| Compound | Space group | Case | Theory | Remark | Volume per atom [Å³ per atom] | expt. |
|---|---|---|---|---|---|---|
| ZnBe$_2$Si$_3$N$_6$ | Cm | - | r²SCAN | - | 9.0 | - |
| Ba$_3$SrNi | Cc | - | r²SCAN+rVV10 | - | 49.5 | - |
| Sm$_3$Co$_2$Ge$_3$ | Cmcm | - | GGA-PBEsol | - | 19.3 | - |
| tetragonal Ag4CuGaAs | P4/mmm, #123 | - | r²SCAN+SOC | - | 17.4 | - |
| NaAuGeTe$_3$ | P2$_1$/m | - | r²SCAN+rVV10 | - | 29.4 | - |
| CdGaSbO$_5$ | C2/c | - | r²SCAN | - | 12.5 | - |
| CsCrSb$_2$S$_7$ | C2 | spins parallel | r²SCAN | doubtful: the cell isn't fully relaxed | 30.5 | - |
| Ta0.25Nb0.75 | Im-3m | random alloy | r²SCAN | - | 18.0 | - |
| Sr$_2$BiSbV$_2$O$_{10}$ | P1 | - | r²SCAN | - | 15.8 | - |
| Nd(SH)$_2$Cl | P2$_1$/m | - | r²SCAN | - | 18.8 | - |
| K$_2$SbCl$_3$F$_2$ | P2$_1$2$_1$2$_1$ | - | r²SCAN | - | 25.0 | volume 24.95 Å³/atom (296 K, diffraction) |
| Ti$_2$Co$_4$Ga$_3$ | P-3m1 | - | r²SCAN | - | 12.8 | - |
| titanium triselenide | Cmcm | - | rev-vdW-DF2 | - | 21.5 | - |
| Fe$_3$Co$_9$Si$_4$ | Pm-3m | - | r²SCAN | - | 10.8 | - |
| wilhelmkleinite (ZnFe$_2$(AsO$_4$)$_2$(OH)$_2$) | - | - | r²SCAN+U | - | 11.1 | volume 10.94 Å³/atom (diffraction) |
| Ti$_2$IrSi$_2$ | P4/mbm | - | DFT-LDA | - | 14.1 | - |